formula, space group, system, method, remark, result
orthorhombic Ti2Rh5Al, "Pbam, no. 55", -, r2SCAN, -, calculated band gap 0.0 eV
AgZnPO4, P21/c, "Ho dopant on an Ag site, growth conditions most conducive to defect formation", r²SCAN with HSE06 band edges, further charges may be stable, defect formation energy of the +2 charge state for EF at the valence band edge 0.01 eV
tetragonal CdZnTe2, "I-42d, no. 122", "point defect Mn(Zn), growth conditions most conducive to defect formation", r²SCAN+rVV10 with HSE06 band edges, -, defect formation energy of the -1 charge state for EF at the valence band edge 2.58 eV
monoclinic Mg2NiTa2O8, "C2/c, no. 15", -, r²SCAN+U, -, mean-field critical temperature 11 K; TCW 11 K
Ba3ZrRuO7, I4mm, -, r2SCAN, -, Bader volume averaged over Ba sites 22.9 Å3; Bader volume averaged over Zr sites 9.7 Å3; Bader volume averaged over Ru sites 10.8 Å3; Bader volume averaged over O sites 13.4 Å3
C49-TiSi2/InGaAs2(001) interface, -, -, r²SCAN with HSE06 band edges, this method failed a lab check: a barrier's change between two contacts on one III–V crystal; this method failed a lab check: a barrier's change between two nitrides or other such compounds on Si or Ge, n-type barrier height -0.11 eV; p-type barrier height 0.63 eV
tetragonal CaPbTe2, "P4/mmm, no. 123", -, vdW-DF-cx, doubtful: the differences between the cells may be largely numerical noise or rounding, second-order elastic constant C44 16.19 GPa
GeTe, P3m1, "sheet, 3 layers", rVV10, -, cleaving energy 0.5 J m⁻²
NiMn5S8, F-43m, -, r2SCAN, -, site-resolved magnetic moment (Ni) -1.11 μB
orthorhombic OsF2I2, "Cmmm, no. 65", -, r2SCAN, doubtful: the result may have an error that comes from the set-up or the analysis, maximum site-projected spin moment 1.074 μB
monoclinic SbAlBr6, "C2/m, no. 12", -, HSE06+D3, -, calculated min. direct gap 3.739 eV
orthorhombic Y3Sc4, "Immm, no. 71", -, r2SCAN, -, Y 4d PDOS at EF (states/eV/Y atom) 0.87; Sc 3d PDOS at EF (states/eV/Sc atom) 0.98
rhombohedral Au2In2CuSb, "R3m, no. 160", -, PET-OMat-S (machine-learned potential), without LO-TO splitting, maximum zone-center phonon frequency (no LO-TO splitting) 149 cm⁻¹
trigonal BiB2O4(OH), "P3_1, no. 144", -, r²SCAN shifted to the HSE06 gap + spin-orbit coupling, -, refractive index perpendicular to the c axis at 589 nm 2.03; c-axis refractive index at 589 nm 2.04
Na2HgO2, I4/mmm, O vacancy, r²SCAN with HSE06 band edges, further charges may be stable, emission FWHM at room temperature for electron capture in charge state +1 0.42 eV
monoclinic U3Np2PuN6, "C2/m, no. 12", -, r2SCAN, -, per-atom electron population of the occupied N(2p) states 3.7; band center ε_2p − EF of occupied N states -3.78 eV
TiZn2/AlGaN2(0001) interface, -, -, r2SCAN, -, interface energy -0.57 J m⁻²
Ag2SbF8, C2/m, -, r²SCAN+rVV10, -, volume per atom 14 Å^3/atom
rhombohedral Hf5Al2C3, "R-3m, no. 166", -, r2SCAN, -, sum of the elastic compliance constants s11 and s12 at 0 K 2.71 1/TPa; S13 at 0 K -0.68 1/TPa; S33 at 0 K 3.86 1/TPa
orthorhombic MgZnMoO4, "Imma, no. 74", -, r²SCAN+U, -, calculated band gap 1.3 eV
a-N57.14Si42.86, -, "point defect Br(N), mean value for the sites sampled", HSE06, this method missed its lab check in oxides; a learned potential made the glass; only 1 of 6 sites gave a value, "vertical level position in the gap measured from EV, charge change +1 to +2 0.45 eV; E_CBM − ε_vert(+1→+2) 3.47 eV; vertical level position in the gap measured from EV, charge change +1 to 0 3.00 eV; E_CBM − ε_vert(+1→0) 0.92 eV; vertical level position in the gap measured from EV, charge change 0 to +1 1.08 eV; E_CBM − ε_vert(0→+1) 3.40 eV"
Li2AcPd3, P6/mmm, -, r2SCAN, -, modulus of elasticity in shear 29 GPa; elastic modulus (E) 78 GPa
MnNiZn2, I4/mmm, -, r2SCAN, "metallic, and in good metals electrons carry most of the heat", bulk/shear modulus ratio 2.92; longitudinal speed of sound 4.63 km s⁻¹; transverse wave speed cT 2.24 km s⁻¹; average sound velocity 2.52 km s⁻¹; ΘD 321 K; lower limit of lattice thermal conductivity 0.93 W/m-K
CeOAt, P4/nmm, -, r²SCAN+rVV10, "Two compounds that might be among its lowest competing phases, Ce2At5 (structure by analogy, space group P2_1/m, with 14 atoms in its primitive cell) and Ce16O27 (from the Materials Project, space group P1, with 86 atoms in its primitive cell), went uncalculated, so the energy above the hull may be too low", energy above the ground-state hull 0.0 meV/atom